Formula	Space group	Case	Functional	Remark	Result	experiment
hexagonal Fe6SiGe2	No. 189	-	PBEsol+DMFT	-	Sommerfeld coefficient γ 229.41 mJ/(mol K²)	-
rhombohedral NaScS2	No. 166	-	r2SCAN meta-GGA	-	lattice vibrational entropy at 50 K 5.6 J/(mol K); lattice vibrational entropy at 100 K 27.6 J/(mol K); lattice vibrational entropy at 200 K 74.8 J/(mol K); lattice vibrational entropy at 298 K 109.6 J/(mol K); lattice vibrational entropy at 600 K 176.0 J/(mol K); lattice vibrational entropy at 1000 K 226.0 J/(mol K)	-
tetragonal NiCu8 (001)	No. 139	3.6 Å thick layer	PBEsol+DMFT	-	Sommerfeld coefficient γ 11.961 mJ/(mol K²)	-
amorphous Hf0.43Ta0.3Lu0.27Ox	-	-	r2SCAN+rVV10	a learned potential made the glass	lattice vibrational entropy at 300 K 2.55 k_B per atom; energy of zero-point motion 66.8 meV per atom	-
rhombohedral Ca3Ta3WN8	No. 166	-	r2SCAN meta-GGA	-	energy above the convex hull 95 meV per atom; cohesive energy of the solid 6.33 eV per atom; total density of states (TDOS) at EF 0.39 per eV per atom; bare Sommerfeld coefficient 13.8 mJ/(mol K²); mass per unit volume 8.51 g cm⁻³; DFT+SOC formation energy -1.225 eV per atom	-
MoO2	-	slab cut parallel to the (110) plane, approx. thickness 10 Å, Se instead of the outermost O	PBEsol+DMFT	-	Sommerfeld coefficient γ 4.311 mJ/(mol K²)	-
tetragonal Ag2BeSnSe4	No. 82	-	r2SCAN, harmonic, at constant volume	-	lattice specific heat at 298 K in the harmonic approximation (r2SCAN) 185.6 J/(mol K)	-
SrMg5Au3	Cmcm	-	r2SCAN meta-GGA	-	energy above the convex hull 55 meV per atom; cohesive energy of the solid 2.81 eV per atom; total density of states (TDOS) at EF 0.43 per eV per atom; bare Sommerfeld coefficient 9.00 mJ/(mol K²); mass per unit volume 6.44 g cm⁻³; DFT+SOC formation energy -0.532 eV per atom	-
monoclinic ordered CuGaSe0.5S1.5	No. 5	-	r2SCAN meta-GGA	-	lattice vibrational entropy at 50 K 13.6 J/(mol K); lattice vibrational entropy at 100 K 41.2 J/(mol K); lattice vibrational entropy at 200 K 89.2 J/(mol K); lattice vibrational entropy at 298 K 124.0 J/(mol K); lattice vibrational entropy at 600 K 190.0 J/(mol K); lattice vibrational entropy at 1000 K 240.4 J/(mol K)	-
cubic LaMgAg2	No. 225	-	r2SCAN meta-GGA	-	energy above the convex hull 24 meV per atom; cohesive energy of the solid 3.10 eV per atom; total density of states (TDOS) at EF 1.10 per eV per atom; bare Sommerfeld coefficient 10.32 mJ/(mol K²); mass per unit volume 6.65 g cm⁻³	-
La3ScNi8	R3m	-	r2SCAN meta-GGA	-	energy above the convex hull 41 meV per atom; cohesive energy of the solid 4.71 eV per atom; total density of states (TDOS) at EF 0.51 per eV per atom; bare Sommerfeld coefficient 14.3 mJ/(mol K²); mass per unit volume 8.28 g cm⁻³	-
monoclinic Ag2CO3	-	12 GPa	GGA-PBEsol	-	lowest q = 0 optical phonon frequency ν_opt (minus sign if imaginary) 25.27 1/cm; average linear thermal expansion coefficient at 300 K 9.188 ppm/K; thermodynamic Grüneisen parameter γth at 300 K 1.273; Cp(300 K) 105.84 J/(mol K); entropy at 298.15 K 141.18 J/(mol K)	Ag2CO3 (P21/m) at ambient pressure: heat capacity = 112.26 J/(mol K) (298 K), standard entropy = 167 J/(mol K) (298.15 K, evaluated compilation)
tetragonal SrNi2P4	No. 139	-	r2SCAN meta-GGA	-	energy above the convex hull 0.0 meV per atom; cohesive energy of the solid 4.25 eV per atom; total density of states (TDOS) at EF 0.30 per eV per atom; bare Sommerfeld coefficient 4.97 mJ/(mol K²); mass per unit volume 4.62 g cm⁻³	-
amorphous silicon strontium oxynitride (Si0.84Sr0.16O0.364N0.984)	-	-	r2SCAN+rVV10	a learned potential made the glass	lattice vibrational entropy at 300 K 1.59 k_B per atom; energy of zero-point motion 102 meV per atom	-
triclinic NiCrV4O12	No. 1	-	r2SCAN+U	-	lattice vibrational entropy at 50 K 27 J/(mol K); lattice vibrational entropy at 100 K 90 J/(mol K); lattice vibrational entropy at 200 K 229 J/(mol K); lattice vibrational entropy at 298 K 346 J/(mol K); lattice vibrational entropy at 600 K 605 J/(mol K); lattice vibrational entropy at 1000 K 821 J/(mol K)	-
Cu2Ag2Zn3	C2/m	-	r2SCAN meta-GGA	-	energy above the convex hull 66 meV per atom; cohesive energy of the solid 2.59 eV per atom; total density of states (TDOS) at EF 0.26 per eV per atom; bare Sommerfeld coefficient 4.34 mJ/(mol K²); mass per unit volume 9.07 g cm⁻³	-
Ni5GaAs	P4/mmm	on the lattice of Ni5MgAs	PBEsol+DMFT	-	Sommerfeld coefficient γ 3.920 mJ/(mol K²)	-
monoclinic Pd8Ga2B	No. 12	-	r2SCAN meta-GGA	-	energy above the convex hull 88 meV per atom; cohesive energy of the solid 4.44 eV per atom; total density of states (TDOS) at EF 0.35 per eV per atom; bare Sommerfeld coefficient 9.1 mJ/(mol K²); mass per unit volume 10.66 g cm⁻³	-
trigonal VCrP	No. 162	-	PBEsol+DMFT	-	Sommerfeld coefficient γ 5.250 mJ/(mol K²)	-
tetragonal Ti2WRh9	No. 123	-	r2SCAN meta-GGA	-	energy above the convex hull 0.0 meV per atom; cohesive energy of the solid 6.08 eV per atom; total density of states (TDOS) at EF 0.53 per eV per atom; bare Sommerfeld coefficient 15.1 mJ/(mol K²); mass per unit volume 11.92 g cm⁻³; DFT+SOC formation energy -0.550 eV per atom	-
CaInN	P4/nmm	-	PET-OMAD-S (machine-learned potential)	-	entropy at 298.15 K 87.27 J/(mol K)	-
orthorhombic La5RhGa2	No. 55	-	r2SCAN meta-GGA	-	energy above the convex hull 6 meV per atom; cohesive energy of the solid 4.44 eV per atom; total density of states (TDOS) at EF 0.88 per eV per atom; bare Sommerfeld coefficient 16.56 mJ/(mol K²); mass per unit volume 6.57 g cm⁻³	-
monoclinic KLa2TaO6	No. 12	-	r2SCAN meta-GGA	-	lattice vibrational entropy at 50 K 19 J/(mol K); lattice vibrational entropy at 100 K 68 J/(mol K); lattice vibrational entropy at 200 K 162 J/(mol K); lattice vibrational entropy at 298 K 237 J/(mol K); lattice vibrational entropy at 600 K 393 J/(mol K); lattice vibrational entropy at 1000 K 515 J/(mol K)	-
rhombohedral Zr5C4N	No. 166	-	r2SCAN meta-GGA	-	lattice vibrational entropy at 50 K 5 J/(mol K); lattice vibrational entropy at 100 K 32 J/(mol K); lattice vibrational entropy at 200 K 105 J/(mol K); lattice vibrational entropy at 298 K 173 J/(mol K); lattice vibrational entropy at 600 K 322 J/(mol K); lattice vibrational entropy at 1000 K 444 J/(mol K)	-
orthorhombic La5Ge2C2	No. 55	-	r2SCAN meta-GGA	-	constant-volume heat capacity at 50 K 90.9 J/(mol K); constant-volume heat capacity at 100 K 152.1 J/(mol K); constant-volume heat capacity at 200 K 189.9 J/(mol K); constant-volume heat capacity at 298 K 203.4 J/(mol K); constant-volume heat capacity at 600 K 216.9 J/(mol K); constant-volume heat capacity at 1000 K 221.4 J/(mol K)	-
orthorhombic ordered Hf0.25Ti0.75N	No. 47	-	r2SCAN meta-GGA	-	lowest q = 0 optical phonon frequency ν_opt (minus sign if imaginary) 145.4 1/cm; average linear thermal expansion coefficient at 300 K 6.407 ppm/K; thermodynamic Grüneisen parameter γth at 300 K 1.731; Cp(300 K) 38.58 J/(mol K); entropy at 298.15 K 34.64 J/(mol K)	-
tetragonal Ba2LaCu3O7	No. 99	-	r2SCAN meta-GGA	-	energy above the convex hull 52 meV per atom; cohesive energy of the solid 5.02 eV per atom; total density of states (TDOS) at EF 0.10 per eV per atom; bare Sommerfeld coefficient 2.9 mJ/(mol K²); mass per unit volume 6.62 g cm⁻³	-
hexagonal Mg2PtGe	No. 194	-	r2SCAN meta-GGA	-	energy above the convex hull 11 meV per atom; cohesive energy of the solid 3.85 eV per atom; total density of states (TDOS) at EF 0.18 per eV per atom; bare Sommerfeld coefficient 1.68 mJ/(mol K²); mass per unit volume 7.46 g cm⁻³; DFT+SOC formation energy -0.600 eV per atom	-
tetragonal TiRu	No. 129	-	PBEsol+DMFT	-	Sommerfeld coefficient γ 3.904 mJ/(mol K²)	-
tetragonal YPd2Ge2	No. 139	-	r2SCAN meta-GGA	-	energy above the convex hull 0.0 meV per atom; cohesive energy of the solid 4.85 eV per atom; total density of states (TDOS) at EF 0.47 per eV per atom; bare Sommerfeld coefficient 5.50 mJ/(mol K²); mass per unit volume 8.16 g cm⁻³	-
monoclinic Mo2Si2O7	No. 12	-	a learned potential, quasi-harmonic to first order, at constant pressure, without any electrons' part, on a structure that the potential relaxed and DFT didn't	-	constant-pressure heat capacity at 300 K from a machine-learning potential 183 J/(mol K)	-
MgZnS2	Cm	-	r2SCAN meta-GGA	-	constant-volume heat capacity at 50 K 20.0 J/(mol K); constant-volume heat capacity at 100 K 46.8 J/(mol K); constant-volume heat capacity at 200 K 77.6 J/(mol K); constant-volume heat capacity at 298 K 88.4 J/(mol K); constant-volume heat capacity at 600 K 96.8 J/(mol K); constant-volume heat capacity at 1000 K 98.8 J/(mol K)	-